We ran rVV10 on Al3BN2Sb2 (Pm) (on the lattice of Ga3BN2Sb2) and found that its DOS near EF (about ±0.2 eV) is 0.262 states/eV per atom.

When Rh2IrSb (I4/mmm) is calculated with HISS, the DOS near EF (about ±0.2 eV) is 0.845 states/eV per atom and the mean carrier speed at the Fermi energy is 3.710 10⁵ m/s.

When Ir4FeBa2Ge3 (No. 115) is calculated with DFT (PBEsol), the DOS near EF (about ±0.2 eV) is 0.626 states/eV per atom, the spin polarization near the Fermi level is -37.98 % and the largest local spin magnetic moment μ_spin is 2.896 μB.

We ran r2SCAN meta-GGA on Co2La2Mg (No. 65) (+2.4% strain along [001], no Poisson relaxation) and found that its DOS near EF (about ±0.2 eV) is 0.725 states/eV per atom, its spin polarization near the Fermi level is -21.81 % and its largest local spin magnetic moment μ_spin is 1.378 μB.

We ran r2SCAN meta-GGA on MAX-phase GaZr2C and found that its DOS near EF (about ±0.2 eV) is 0.321 states/eV per atom and its total energy with respect to the R3m structure is -32.17 meV per atom.

We ran DFT (PBEsol) on the (110) surface of Sc5Ru4In (P4/mmm) (6.8 Å film) and found that its DOS near EF (about ±0.2 eV) is 0.985 states/eV per atom.

We ran DFT (PBEsol) on L12 Pt3Cr (No. 221) (biaxially strained by +1.5% in the (001) plane, cell otherwise fixed) and found that its DOS near EF (about ±0.2 eV) is 1.250 states/eV per atom, its spin polarization near the Fermi level is 57.87 %, its largest local spin magnetic moment μ_spin is 2.744 μB, its strain energy is 11.54 meV per atom and its average in-plane normal stress (+ tensile, − compressive) is 8.094 GPa. In experiments on unstrained Pt3Cr (Pm-3m), the ordered moment is 2.88 μB (for Cr, polarized neutron diffraction).

When Zn2Mo (No. 166) is calculated with DFT-LDA, the DOS near EF (about ±0.2 eV) is 0.544 states/eV per atom and the mean carrier speed at the Fermi energy is 5.136 10⁵ m/s.

When CoFeBaP2 (No. 119) is calculated with HSE12s, the DOS near EF (about ±0.2 eV) is 0.241 states/eV per atom.

When Ba2Au4ZnGaIn2 (C222) is calculated with BEEF-vdW, the DOS near EF (about ±0.2 eV) is 0.584 states/eV per atom.

When Pd3Rh2 (No. 166) (8 GPa) is calculated with WC, the DOS near EF (about ±0.2 eV) is 1.685 states/eV per atom.

We ran PBEsol+D3(BJ) on SnAl8 (No. 139) and found that its DOS near EF (about ±0.2 eV) is 0.402 states/eV per atom.

When Ag (elemental silver) (No. 225) (biaxially strained by -1.5% in the (111) plane) is calculated with SCC-DFTB (tight binding), the DOS near EF (about ±0.2 eV) is 0.333 states/eV per atom, the mean carrier speed at the Fermi energy is 11.77 10⁵ m/s, the strain energy is 3.944 meV per atom and the average in-plane normal stress (+ tensile, − compressive) is -2.330 GPa.

We ran DFT (PBEsol) on ordered Sn0.375Ge0.25Si0.375 (No. 156) (2 GPa) and found that its DOS near EF (about ±0.2 eV) is 0.185 states/eV per atom.

When Cu2PbSrP2 (No. 164) is calculated with MN12-SX, the DOS near EF (about ±0.2 eV) is 0.137 states/eV per atom.

When La4AsPI4 (C2/m) is calculated with r2SCAN+D3(BJ), the DOS near EF (about ±0.2 eV) is 0.359 states/eV per atom.

We ran PBEsol+SOC on the (0001) surface of VPd3 (P63/mmc) (4.4 Å film) and found that its DOS near EF (about ±0.2 eV) is 1.255 states/eV per atom, its largest local spin magnetic moment μ_spin is 1.405 μB and its highest atom-resolved orbital moment mL in absolute value is 0.026 μB.

We ran DFT (PBEsol) on a thin (110)-oriented layer of IrW (t_film ≈ 8 Å, surface ∥ parent {100}_cubic) and found that its DOS near EF (about ±0.2 eV) is 0.924 states/eV per atom.

We ran LAK on VTi3C4 (Cmmm) and found that its DOS near EF (about ±0.2 eV) is 0.288 states/eV per atom.

We ran MS-B86bl on Al4TaHf (No. 216) and found that its DOS near EF (about ±0.2 eV) is 0.456 states/eV per atom.

We ran r2SCAN+rVV10 on Cr5VTa4 (No. 123) and found that its DOS near EF (about ±0.2 eV) is 0.995 states/eV per atom.

When a (0001) film of Mn2Ga2Sn (about 15 Å thick (on the ordered crystal's own axes), with Pb for the outermost Ga) is calculated with rev-vdW-DF2, the DOS near EF (about ±0.2 eV) is 0.734 states/eV per atom, the spin polarization near the Fermi level is -26.92 % and the largest local spin magnetic moment μ_spin is 2.596 μB.

When ZnPt2Ge2 (No. 164) is calculated with DFT-LDA, the DOS near EF (about ±0.2 eV) is 0.439 states/eV per atom.

When ZrYF6 (No. 225) (under uniaxial strain of +0.5% in the [110] direction) is calculated with r2SCAN+rVV10, the DOS near EF (about ±0.2 eV) is 0.959 states/eV per atom, the strain energy is -0.032 meV per atom and the stress along the uniaxial loading direction (positive for tension) is -0.097 GPa.